Computed values

## SrGe2O5 (space group Cmce)
DFT-HSE06 results
calculated least direct gap: 4.12 eV
calculated band gap with spin-orbit coupling: 4.11 eV

## KBiTi2O6 (space group I4mm)
DFT-HSE06 results
calculated least direct gap: 4.17 eV
experiment: K0.5Bi0.5TiO3 (alloy, P4mm): optical gap = 3.01 eV (ceramic, direct, UV-visible)

## C15H15NO3S (space group P-1)
DFT-HSE06 results
calculated least direct gap: 4.77 eV
calculated band gap with spin-orbit coupling: 4.77 eV

## BaSr2CuF8 (space group P-1)
DFT-HSE06 results
calculated least direct gap: 5.69 eV

## Li2CaTiO4 (space group I-42m)
DFT-HSE06 results
calculated least direct gap: 6.25 eV
calculated band gap with spin-orbit coupling: 6.24 eV

## Na2Mo3Te3O16 (space group C2)
DFT-HSE06 results
calculated least direct gap: 3.80 eV
calculated band gap with spin-orbit coupling: 3.68 eV
experiment: band gap = 2.95 eV

## LiSrP (space group P63/mmc)
DFT-HSE06 results
calculated least direct gap: 2.17 eV
calculated band gap with spin-orbit coupling: 2.05 eV

## ordered SnAs0.5P0.5 (space group R3m)
DFT-HSE06 results
calculated least direct gap: 1.63 eV
calculated band gap with spin-orbit coupling: 0.96 eV
calculated least direct gap with spin-orbit coupling: 1.58 eV

## silver indium telluride (space group I-42d)
PBE0 results
calculated least direct gap: 1.58 eV
experiment: smallest direct gap = 1.12 eV (300 K, absorption)

## beta-gallium(II) sulfide (space group P63/mmc), after r2SCAN+rVV10 structural relaxation
HSE06 with spin-orbit coupling results
calculated least direct gap: 2.76 eV
experiment: smallest direct gap = 3.05 eV

## CuPt2ScO6 (space group P-1)
DFT-r2SCAN results
calculated least direct gap: 0.50 eV

## HfTe4Cl6 (space group P-1)
DFT-HSE06 results
calculated least direct gap: 1.33 eV

## HfWCo2Si2 (space group P-4m2)
DFT-HSE06 results
calculated least direct gap: 1.53 eV

## afwillite (Ca3Si2O6(OH)2·2H2O)
DFT-HSE06 results
calculated least direct gap: 6.63 eV
calculated band gap with spin-orbit coupling: 6.56 eV

## Cu2ZnSnSe3S (space group P1)
DFT-HSE06 results
calculated least direct gap: 0.91 eV
calculated band gap with spin-orbit coupling: 0.86 eV
calculated least direct gap with spin-orbit coupling: 0.86 eV
experiment: Cu2ZnSn(S0.25Se0.75)4 (alloy, kesterite, I-4): optical gap = 1.1 eV (film, solar cell absorber, S/(S+Se) ratio by EDS, external quantum efficiency)

## C12H6N4 (space group C2/c)
DFT-HSE06 results
calculated least direct gap: 5.04 eV
calculated band gap with spin-orbit coupling: 5.04 eV